First-principles data

According to r2SCAN+rVV10, GeNa3Se3 (#14) has a calculated E_gap of 2.39 eV.

At the r²SCAN level, lanthanum ruthenium silicide (LaRuSi3) (#107) shows a calculated E_gap of 0.00 eV. Experiment gives it a band gap of 0 eV (a metal, no gap).